RbLiMgSe$_2$ in #119 by GGA-PBEsol → volume 25.6 Å³/atom
Mo$_5$W$_3$ in #123 by r²SCAN → volume 15.7 Å³/atom
Rb3YU2Se6 in C2/m by r2SCAN+rVV10 → volume 31.6 Å³/atom
Rb2KHoF6 in P21/c by r²SCAN → volume 19.6 Å³/atom
AgCuBrI in #156 by WC → volume 28.1 Å³/atom
NaNpMo$_2$O$_8$ in #82 by r²SCAN → volume 13.3 Å³/atom
AlB4N5 in R3m, at 5 GPa by PET-OMAD-S (machine-learned potential) → volume 6.6 Å³/atom
Mg$_2$Co$_2$Si in #127 by r²SCAN → volume 14.3 Å³/atom
antimony trioxide (Sb$_2$O$_3$) in #14, under biaxial strain of -3.6% in the (010) plane by LDA → volume 15.1 Å³/atom; vs experiment: unstrained Sb2O3 (Fd-3m): volume = 17.34 Å³/atom (diffraction)
Sr$_4$(CN$_2$)N$_2$ in #62 by r²SCAN → volume 18.8 Å³/atom; vs experiment: volume = 18.72 Å³/atom (150 K, diffraction)
HgSn$_4$Se$_5$ in #166 by r²SCAN → volume 26.5 Å³/atom
Pb$_4$GeTe$_5$ in #139 by HSE → volume 33.1 Å³/atom
SrFeAlSe$_4$ in #125 by GGA-PBEsol → volume 25.6 Å³/atom
Sc$_4$CoPt$_3$ in #139 by r²SCAN → volume 17.4 Å³/atom
MgNi$_2$Sc$_7$ON$_7$H$_2$ in #47 by r²SCAN → volume 10.4 Å³/atom
Zn0.75Mg0.25TiO3 in R-3, random alloy by r²SCAN → volume 10.3 Å³/atom
Cs$_3$Au$_2$I in #71 by GGA-PBEsol → volume 48.9 Å³/atom
Sr$_7$Ga$_{16}$PoTe$_{16}$Se$_{16}$ in #3 by HSEsol → volume 29.4 Å³/atom
La$_2$Rh$_3$GaGe$_4$ in #115 by r²SCAN → volume 19.0 Å³/atom
Cs$_6$B$_2$AsP$_3$ in #1 by GGA-PBEsol → volume 35.8 Å³/atom
Tl2TaCl4F2 in C2/m by r2SCAN+rVV10 → volume 24.0 Å³/atom
Cs$_2$RbPO$_4$ in #44 by r²SCAN → volume 21.7 Å³/atom
In2Al3As3P2 in Imm2 by r²SCAN → volume 23.9 Å³/atom
La$_2$AgCu in #225 by MACE-MPA-0 (machine-learned potential) → volume 26.4 Å³/atom
Mg2Zn2InNS4 in P3m1 by r²SCAN → volume 17.9 Å³/atom
K$_2$Sr$_3$Mn$_2$(P$_2$O$_7$)$_3$ in #4 by r2SCAN+U → volume 14.2 Å³/atom; vs experiment: volume = 14.26 Å³/atom (293 K, diffraction)
Y$_5$Sb$_3$ in #193 by r²SCAN → volume 27.7 Å³/atom
NaDySSe in #160 by r²SCAN → volume 24.1 Å³/atom
RuNi$_2$Pt$_2$Pd in #99 by PET-OMat-S (machine-learned potential) → volume 13.7 Å³/atom
ZrGa in #141 by r²SCAN → volume 19.2 Å³/atom; vs experiment: volume = 19.20 Å³/atom (diffraction)
magnesium silicon arsenide (MgSiAs$_2$) in #112 by r²SCAN → volume 23.4 Å³/atom
Cu$_2$CdSnTe$_4$ in #121, uniaxially strained by +1.6% along [001] by HSE → volume 30.6 Å³/atom